Simulation summary

Crystal & Space group & System & Functional & Volume [Å³ per atom] & measured \\
\hline
Ta2PtAl5 & P4/mmm & - & r²SCAN+D3(BJ) & 15.6 & - \\
HfTe4 & P4/nmm & - & rev-vdW-DF2 & 28.8 & - \\
antifluorite Li2Te & Fm-3m & - & GGA-PBEsol & 22.3 & volume = 22.93 Å³/atom (diffraction) \\
TlNbWO6 & Ima2 & - & r²SCAN & 15.8 & - \\
LiBe2GaS4 & I-42m & - & r²SCAN & 16.8 & - \\
SrMg2N2 & P-3m1 & uniaxially strained by -0.8% along [11-20] & PET-MAD-S 1.6 (machine-learned potential) & 14.3 & - \\
Hf2Ge & I4/mcm & under 3 GPa pressure & SevenNet-0 (machine-learned potential) & 19.0 & - \\
rock salt BaO & Fm-3m & - & r²SCAN & 21.3 & - \\
Zr3Al3C5 & P-6m2 & - & r²SCAN & 12.2 & - \\
LiScSn & P6_3/mmc & - & GGA-PBE & 20.3 & - \\
ferroelectric LiNbO3 & - & under 16 GPa pressure & GGA-PBE & 9.7 & LiNbO3 (R3c) at ambient pressure: volume = 10.63 Å³/atom (293 K, diffraction) \\
InAlN2 & R-3m & +2% biaxial strain in the (0001) plane & GGA-PBEsol & 10.8 & - \\